Simulation summary

Compound	Space group	Case	experiment	Method	Remark	Result
cubic InP(110)/rhombohedral Ba$_{3}$Nb$_{2}$O$_{8}$(01$\bar{1}$2) heterojunction	-	-	-	r2SCAN+rVV10 with HSE06 band edges	-	valence offset (film less substrate) 2.96 eV; conduction offset (film less substrate) -1.85 eV
In2Te2Se	Cc	Se on In's site, site 4a at 0.05 0.26 0.51	-	r2SCAN+rVV10 with HSE06 band edges	-	emission width at 300 K (electron capture at charge 0) 0.34 eV
Ag$_{2}$CuBr$_{3}$	P3m1, No. 156	-	-	r2SCAN+rVV10 shifted to the HSE06 gap	-	refractive index at 589 nm (across c) 2.18; refractive index at 589 nm (along c) 2.38
BaNi	P6$_{3}$/mmc, No. 194	-	-	r2SCAN+rVV10	-	bulk modulus 21 GPa
LaMnGe$_{2}$	Cmcm, No. 63	-	-	r2SCAN with spin–orbit coupling	-	magnetic anisotropy constant 0.69 MJ/m³; magnetic anisotropy energy 0.37 meV per magnetic atom
TlAg$_{2}$InCl$_{6}$	R3, No. 146	-	-	r2SCAN+rVV10	-	electrons per atom (filled shells, Tl 6s) 2.0; band centre from the valence band top (filled shells, Tl 6s) -3.56 eV; electrons per atom (filled shells, Tl 6p) 0.7; electrons per atom (filled shells, Ag 4d) 9.9; band centre from the valence band top (filled shells, Ag 4d) -1.94 eV; electrons per atom (filled shells, In 5s) 0.8
Mg$_{8}$ZnGa$_{2}$	C2/m, No. 12	(010) surface, Mg$_{8}$ZnGa$_{2}$ termination above Mg$_{8}$ZnGa$_{2}$	-	r2SCAN	-	tensile surface stress averaged over directions 1.4 N/m
RbYTe$_{2}$	P6$_{3}$/mmc, No. 194	-	-	r2SCAN and r2SCAN+rVV10	-	highest polar longitudinal frequency 195 cm-1
Rh(SO$_{4}$)F	P$\bar{1}$, No. 2	-	-	r2SCAN with spin–orbit coupling	The undoped crystal's own electrons and holes change the coefficient by 10 μV/K or more up to 10¹⁸ per cm³ at 900 K, and the second set's often at heavier doping and lower temperature too. Those values hang on the gap, and on giving electrons and holes the same relaxation time. r2SCAN usually makes a gap too narrow. HSE06 gives these bands a gap of 3.23 eV	undoped Seebeck coefficient (best conducting, 900 K) -614 μV/K; undoped Seebeck coefficient (second, 900 K) 374 μV/K; undoped Seebeck coefficient (third, 900 K) 268 μV/K
Sc2AlN3	P21/m	-	-	HSE06	-	theoretical band gap 1.5 eV
GaS/WSSe vdW heterojunction	-	-	-	HSE06 with r2SCAN's spin-orbit shift	-	theoretical lower sheet's gap 1.904 eV; theoretical upper sheet's gap 3.297 eV
SnGe$_{5}$C$_{2}$	Cmm2, No. 35	at 8 GPa	-	HSE06	doubtful: the cell's symmetry or starting geometry may have kept it from a lower structure	volume 17 Å³/atom
PdGaO$_{2}$	R$\bar{3}$m, No. 166	-	-	r2SCAN	-	volume 11 Å³/atom
Np$_{4}$SO$_{3}$	Pm$\bar{3}$m, No. 221	$\mathrm{Ta_{Np}}$ center (next to 4 O and 2 S), 12.5% Ta	-	PBEsol+U	doubtful	density of states within about 0.4 eV of the Fermi level 0.400 states/eV per atom; spin polarisation near the Fermi level 3.33 %
Cr$_{2}$O$_{3}$ (chromic oxide)	R$\bar{3}$c, No. 167	-	shear modulus = 129 GPa, Young's modulus = 314 GPa (experimental value quoted through Pina et al.), Poisson's ratio = 0.266 (isotropic average of measured elastic constants), C11 = 374 GPa (eskolaite, 298 K), C12 = 148 GPa (single crystal), C13 = 175 GPa (single crystal)	rev-vdW-DF2	-	isotropic shear modulus 98.7 GPa; isotropic Young's modulus 257 GPa; isotropic Poisson's ratio 0.300; elastic constant C11 309 GPa; elastic constant C12 134 GPa; elastic constant C13 179 GPa
SrLaIr$_{2}$Ga$_{2}$	P$\bar{3}$m1, No. 164	-	-	r2SCAN	-	colour CIELAB (L*) 79; colour CIELAB (a*) -1; colour CIELAB (b*) 5; colour CIELAB (C*) 5